Computed values

Formula, Symmetry, experimental value, Method, Remark, Result
CdS4Zn3, P-43m, -, r²SCAN, -, frequency of the highest phonon mode 332 cm⁻¹; frequency of the highest longitudinal optical (LO) mode at the Γ point 329 cm⁻¹; phonon band center 202 cm⁻¹; Debye characteristic temperature from the first moment of the phonon spectrum 388 K; largest phonon band gap 63 cm⁻¹; E_ZPE 37.6 meV/atom
NH3BH3 (ammonia borane), Cmc2_1, -, r²SCAN+rVV10, -, frequency of the highest phonon mode 3497 cm⁻¹; frequency of the highest longitudinal optical (LO) mode at the Γ point 3497 cm⁻¹; phonon band center 1319 cm⁻¹; Debye characteristic temperature from the first moment of the phonon spectrum 2531 K; largest phonon band gap 929 cm⁻¹; E_ZPE 245.4 meV/atom
CaN2SrZn, I4mm, -, r²SCAN, -, frequency of the highest phonon mode 784 cm⁻¹; frequency of the highest longitudinal optical (LO) mode at the Γ point 784 cm⁻¹; phonon band center 264 cm⁻¹; Debye characteristic temperature from the first moment of the phonon spectrum 507 K; largest phonon band gap 206 cm⁻¹; E_ZPE 49.1 meV/atom
Na2ThF6, P321, -, r²SCAN, -, frequency of the highest phonon mode 476 cm⁻¹; frequency of the highest longitudinal optical (LO) mode at the Γ point 475 cm⁻¹; phonon band center 231 cm⁻¹; Debye characteristic temperature from the first moment of the phonon spectrum 443 K; largest phonon band gap 0 cm⁻¹; E_ZPE 43.0 meV/atom
B2K3Nb3O12, P31m, -, r²SCAN, -, frequency of the highest phonon mode 1408 cm⁻¹; frequency of the highest longitudinal optical (LO) mode at the Γ point 1408 cm⁻¹; phonon band center 409 cm⁻¹; Debye characteristic temperature from the first moment of the phonon spectrum 785 K; largest phonon band gap 156 cm⁻¹; E_ZPE 76.1 meV/atom
La2O11Ti4, C2/c, -, r²SCAN, -, frequency of the highest phonon mode 829 cm⁻¹; frequency of the highest longitudinal optical (LO) mode at the Γ point 828 cm⁻¹; phonon band center 364 cm⁻¹; Debye characteristic temperature from the first moment of the phonon spectrum 699 K; largest phonon band gap 0 cm⁻¹; E_ZPE 67.8 meV/atom
F3NaO8Pr2S2, C2/c, -, r²SCAN, -, frequency of the highest phonon mode 1240 cm⁻¹; frequency of the highest longitudinal optical (LO) mode at the Γ point 1240 cm⁻¹; phonon band center 423 cm⁻¹; Debye characteristic temperature from the first moment of the phonon spectrum 811 K; largest phonon band gap 345 cm⁻¹; E_ZPE 78.6 meV/atom
AgLaOSe, P4/nmm, -, r²SCAN, -, frequency of the highest phonon mode 524 cm⁻¹; frequency of the highest longitudinal optical (LO) mode at the Γ point 524 cm⁻¹; phonon band center 173 cm⁻¹; Debye characteristic temperature from the first moment of the phonon spectrum 332 K; largest phonon band gap 66 cm⁻¹; E_ZPE 32.1 meV/atom
Ba3Sc2H2O5, I4/mmm, -, r²SCAN, -, frequency of the highest phonon mode 875 cm⁻¹; frequency of the highest longitudinal optical (LO) mode at the Γ point 875 cm⁻¹; phonon band center 335 cm⁻¹; Debye characteristic temperature from the first moment of the phonon spectrum 643 K; largest phonon band gap 0 cm⁻¹; E_ZPE 62.3 meV/atom
M-type gadolinium tantalate, C2/c, -, r²SCAN, -, frequency of the highest phonon mode 830 cm⁻¹; frequency of the highest longitudinal optical (LO) mode at the Γ point 825 cm⁻¹; phonon band center 354 cm⁻¹; Debye characteristic temperature from the first moment of the phonon spectrum 680 K; largest phonon band gap 0 cm⁻¹; E_ZPE 65.9 meV/atom
LaPtGa, Pnma, -, r²SCAN, -, frequency of the highest phonon mode 184 cm⁻¹; phonon band center 107 cm⁻¹; Debye characteristic temperature from the first moment of the phonon spectrum 205 K; largest phonon band gap 6 cm⁻¹; E_ZPE 19.9 meV/atom; heat capacity per unit mass at constant volume and 298 K 0.181 J/g·K
Fe2SiO4 (iron orthosilicate), R-3, "Fe2SiO4 (Pnma): Debye temperature 511 K (300 K, from elastic constants)", r²SCAN+U, -, frequency of the highest phonon mode 949 cm⁻¹; frequency of the highest longitudinal optical (LO) mode at the Γ point 945 cm⁻¹; phonon band center 411 cm⁻¹; Debye characteristic temperature from the first moment of the phonon spectrum 788 K; largest phonon band gap 214 cm⁻¹; E_ZPE 76.4 meV/atom
MgO4Ru, P2_1/c, -, r²SCAN, "may be too low, without LO-TO splitting", frequency of the highest phonon mode 765 cm⁻¹
barite-type cesium perchlorate, -, -, r²SCAN, -, frequency of the highest phonon mode 1185 cm⁻¹; frequency of the highest longitudinal optical (LO) mode at the Γ point 1185 cm⁻¹; phonon band center 428 cm⁻¹; Debye characteristic temperature from the first moment of the phonon spectrum 822 K; largest phonon band gap 322 cm⁻¹; E_ZPE 79.7 meV/atom
Nb2C, Pnma, "NbC0.5 (alloy, rhombic): Debye temperature 662 K (calorimetric)", r²SCAN, -, frequency of the highest phonon mode 671 cm⁻¹; phonon band center 338 cm⁻¹; Debye characteristic temperature from the first moment of the phonon spectrum 648 K; largest phonon band gap 260 cm⁻¹; E_ZPE 62.8 meV/atom; heat capacity per unit mass at constant volume and 298 K 0.296 J/g·K
RuSiSm, P4/nmm, -, r²SCAN, -, frequency of the highest phonon mode 359 cm⁻¹; phonon band center 193 cm⁻¹; Debye characteristic temperature from the first moment of the phonon spectrum 370 K; largest phonon band gap 79 cm⁻¹; E_ZPE 35.8 meV/atom; heat capacity per unit mass at constant volume and 298 K 0.245 J/g·K
double perovskite Ba2ScTaO6, Fm-3m, -, r²SCAN, -, frequency of the highest phonon mode 812 cm⁻¹; phonon band center 301 cm⁻¹; Debye characteristic temperature from the first moment of the phonon spectrum 577 K; largest phonon band gap 140 cm⁻¹; E_ZPE 55.9 meV/atom; heat capacity per unit mass at constant volume and 298 K 0.342 J/g·K
LaSiP3, P21/c, -, r²SCAN, -, frequency of the highest phonon mode 536 cm⁻¹; phonon band center 254 cm⁻¹; Debye characteristic temperature from the first moment of the phonon spectrum 487 K; largest phonon band gap 54 cm⁻¹; E_ZPE 47.2 meV/atom; heat capacity per unit mass at constant volume and 298 K 0.413 J/g·K
BaCuScSeTe2, Cmcm, -, r²SCAN+rVV10, -, frequency of the highest phonon mode 248 cm⁻¹; frequency of the highest longitudinal optical (LO) mode at the Γ point 248 cm⁻¹; phonon band center 119 cm⁻¹; Debye characteristic temperature from the first moment of the phonon spectrum 229 K; largest phonon band gap 0 cm⁻¹; E_ZPE 22.2 meV/atom
SnGeSi2, I-42d, -, r²SCAN, -, frequency of the highest phonon mode 394 cm⁻¹; phonon band center 239 cm⁻¹; Debye characteristic temperature from the first moment of the phonon spectrum 459 K; largest phonon band gap 101 cm⁻¹; E_ZPE 44.5 meV/atom; heat capacity per unit mass at constant volume and 298 K 0.353 J/g·K
AlCuGaO4, P4_122, -, r²SCAN, -, frequency of the highest phonon mode 785 cm⁻¹; frequency of the highest longitudinal optical (LO) mode at the Γ point 776 cm⁻¹; phonon band center 403 cm⁻¹; Debye characteristic temperature from the first moment of the phonon spectrum 774 K; largest phonon band gap 0 cm⁻¹; E_ZPE 75.0 meV/atom
Sr(OH)Cl (strontium hydroxychloride), P6_3mc, -, r²SCAN, -, frequency of the highest phonon mode 3769 cm⁻¹; phonon band center 555 cm⁻¹; Debye characteristic temperature from the first moment of the phonon spectrum 1064 K; largest phonon band gap 3087 cm⁻¹; E_ZPE 103.1 meV/atom; heat capacity per unit mass at constant volume and 298 K 0.552 J/g·K
C12H6MnN2O4, C2/c, -, r²SCAN+rVV10, -, frequency of the highest phonon mode 3209 cm⁻¹; phonon band center 973 cm⁻¹; Debye characteristic temperature from the first moment of the phonon spectrum 1867 K; largest phonon band gap 1520 cm⁻¹; E_ZPE 181.0 meV/atom; heat capacity per unit mass at constant volume and 298 K 0.870 J/g·K
RuAl6, Cmcm, "Debye temperature 458 K (polycrystal, calorimetric, T³ term of the heat capacity below 3 K)", r²SCAN, -, frequency of the highest phonon mode 459 cm⁻¹; phonon band center 242 cm⁻¹; Debye characteristic temperature from the first moment of the phonon spectrum 464 K; largest phonon band gap 0 cm⁻¹; E_ZPE 45.0 meV/atom; heat capacity per unit mass at constant volume and 298 K 0.586 J/g·K
CuTiF6, P-1, -, r²SCAN, -, frequency of the highest phonon mode 746 cm⁻¹; frequency of the highest longitudinal optical (LO) mode at the Γ point 746 cm⁻¹; phonon band center 292 cm⁻¹; Debye characteristic temperature from the first moment of the phonon spectrum 561 K; largest phonon band gap 11 cm⁻¹; E_ZPE 54.4 meV/atom
Rb3PS4, Pnma, -, r²SCAN+rVV10, -, frequency of the highest phonon mode 571 cm⁻¹; frequency of the highest longitudinal optical (LO) mode at the Γ point 571 cm⁻¹; phonon band center 189 cm⁻¹; Debye characteristic temperature from the first moment of the phonon spectrum 362 K; largest phonon band gap 145 cm⁻¹; E_ZPE 35.1 meV/atom
PbS (lead sulfide), P6_3mc, "PbS (cubic, Fm-3m): Debye temperature 227 K (single crystal)", r²SCAN+rVV10, -, frequency of the highest phonon mode 250 cm⁻¹; phonon band center 114 cm⁻¹; Debye characteristic temperature from the first moment of the phonon spectrum 218 K; largest phonon band gap 0 cm⁻¹; E_ZPE 21.2 meV/atom; heat capacity per unit mass at constant volume and 298 K 0.202 J/g·K
Na4Fe2(PO4)3, R-3c, -, r²SCAN+U, "has imaginary modes; may be too low, without LO-TO splitting", frequency of the highest phonon mode 1067 cm⁻¹
Ag2F2SSeSr2, P4mm, -, r²SCAN, -, frequency of the highest phonon mode 372 cm⁻¹; frequency of the highest longitudinal optical (LO) mode at the Γ point 372 cm⁻¹
Cl6KMgTi, C2/c, -, r²SCAN+U+rVV10, -, frequency of the highest phonon mode 389 cm⁻¹; phonon band center 175 cm⁻¹; Debye characteristic temperature from the first moment of the phonon spectrum 335 K; largest phonon band gap 9 cm⁻¹; E_ZPE 32.5 meV/atom; heat capacity per unit mass at constant volume and 298 K 0.644 J/g·K
ErHCl, R-3m, -, r²SCAN+rVV10, -, frequency of the highest phonon mode 1172 cm⁻¹; phonon band center 480 cm⁻¹; Debye characteristic temperature from the first moment of the phonon spectrum 922 K; largest phonon band gap 838 cm⁻¹; E_ZPE 89.3 meV/atom; heat capacity per unit mass at constant volume and 298 K 0.248 J/g·K
NiCr2Se4, C2/m, -, r²SCAN, "may be too low, without LO-TO splitting", frequency of the highest phonon mode 295 cm⁻¹